Calculated properties

| Formula | Space group | Functional | Result | measured |
|---|---|---|---|---|
| RbErS2(0001) grown on rhombohedral Al2O3(0001) | - | r²SCAN+rVV10 | work of interfacial separation 0.485 J/m2; minimum interfacial distance 2.51 Å; potential step due to the interface dipole -2.68 eV | - |
| tetragonal In1 Y6 Zn1 | I4/mmm | r2SCAN | C11 93.5 GPa; C12 20.3 GPa; C13 39.6 GPa; C33 64.9 GPa; C44 46.8 GPa; C66 30.0 GPa | - |
| tetragonal Fe1 Ru1 Sc1 Ta1 | P4mm | r2SCAN | wavelength of the dip in reflectivity 580 nm; reflectivity at the bottom of the spectral dip 50 % | - |
| tetragonal Ca1 Fe1 Ge2 Ni1 | I-4m2 | r2SCAN | C11 160 GPa; C12 42.4 GPa; C13 65.1 GPa; C33 148 GPa; C44 52.4 GPa; C66 44.3 GPa | - |
| tetragonal Cu2 Ni1 Pd3 | P4/mmm | r2SCAN | density 10.63 g/cm3; energy relative to competing phases 19 meV/atom; atomization energy per atom 4.19 eV/atom; density of states at the Fermi level 0.58 per eV per atom | - |
| rhombohedral Ag2 Cu9 Y1 | R-3m | r2SCAN | ħω_p 4.77 eV; rms Fermi velocity ⟨v_F²⟩^(1/2) 5.44 ×10⁵ m/s; ρ0 × λ 13.3 ×10⁻¹⁶ Ω m²; minimum unscreened plasma frequency 4.22 eV; ωp,max 5.71 eV; ρλ product along the best axis 9.95 ×10⁻¹⁶ Ω m² | - |
| SnO2 | I4/m | r2SCAN | shear modulus μ 36.4 GPa; modulus of elasticity 98.2 GPa; Poisson ratio (ν) 0.35; density 5.53 g/cm3; B 105 GPa; Ranganathan–Ostoja-Starzewski anisotropy index 7.1 | SnO2 (P42/mnm): shear modulus 101.7 GPa, Young's modulus 236 GPa (298 K), Poisson's ratio 0.29 (single crystal, Voigt-Reuss-Hill average of ultrasonic elastic constants); SnO2 (cassiterite (rutile structure), P42/mnm): bulk modulus 212.3 GPa (298 K, adiabatic); SnO2 (cassiterite, P42/mnm): density 6.99 g/cm³ (gem-quality mineral) |
| monoclinic Au1 Cu1 F5 | C2/c | r²SCAN+rVV10 | magnitude of ms(Cu) with SOC 0.74 μ_B | - |